First-principles data

At the r²SCAN level, orthorhombic Ca-Ir-In compound Ca2Ir2In(011) surface (Immm) (outermost layer In, subsurface CaIr) shows a work function of 3.9 eV. According to GGA-PBEsol, BaAgCrTe3 (P21/m) (spins ferromagnetic) (remark: doubtful: the gap is so narrow that the bands may be crossed or inverted) has a computed band gap of 0.1 eV. At the HISS level, Föppl-structure LiO (-1% equibiaxial strain in (11-20)) shows a computed smallest direct gap of 5.708 eV. In experiments on unstrained LiO (P63/mmc), the optical gap is 3.0 eV (powder, 295 K, UV/Vis diffuse reflectance). At the HSE06 + spin-orbit coupling level, mobile electrons in monoclinic aluminum niobium oxide (AlNbO4) (C2/m) shows a Seebeck coefficient at 300 K (doping 1e+18 per cm³) of -590 μV/K, a Seebeck coefficient at 300 K (doping 1e+19 per cm³) of -393 μV/K, a Seebeck coefficient at 300 K (doping 1e+20 per cm³) of -208 μV/K and a Seebeck coefficient at 300 K (doping 1e+21 per cm³) of -85 μV/K. According to r²SCAN, rhombohedral vanadium iridium carbide (V2IrC) (R3m) has an absorption of a small sphere in water (400 to 700 nm) of 9.4 μm²/μm³ and an absorption of a small sphere in water (700 to 1350 nm) of 2.8 μm²/μm³. At the r²SCAN level, cubic Zn3Sb4O6F6 (I-43m) shows a quadrupole coupling size (Sb) of 507 MHz, a highest NQR line (Sb) of 152 MHz, a field gradient Vzz (O) of 9.53 ×10²¹ V/m², a field gradient's asymmetry (O) of 0.80, a quadrupole coupling size (O) of 5.90 MHz and a highest NQR line (O) of 1.61 MHz. According to r2SCAN+U, monoclinic Ni2TiSi2O8 (P21/c) has a shear modulus of 68 GPa and a Young's modulus of 171 GPa. According to AMSET without the carriers' screening of phonons (r2SCAN's bands fitted to HSE06's, with spin-orbit coupling), rhombohedral CdCN2 (R-3m) has a mobility of holes at 900 K by AMSET of 2 cm²/(V s), a peak power factor with holes at 900 K by AMSET of 15.5 μW/(cm K²), a Seebeck coefficient with 10¹⁹ holes per cm³ at 900 K by AMSET of 617 μV/K, a peak figure of merit with holes at 900 K for an assumed lattice of 0.96, a mobility of holes at 900 K by AMSET along the second-best axis of 2 cm²/(V s) and a rate at which polar phonons scatter holes in the pure crystal at 900 K of 918.2 per ps.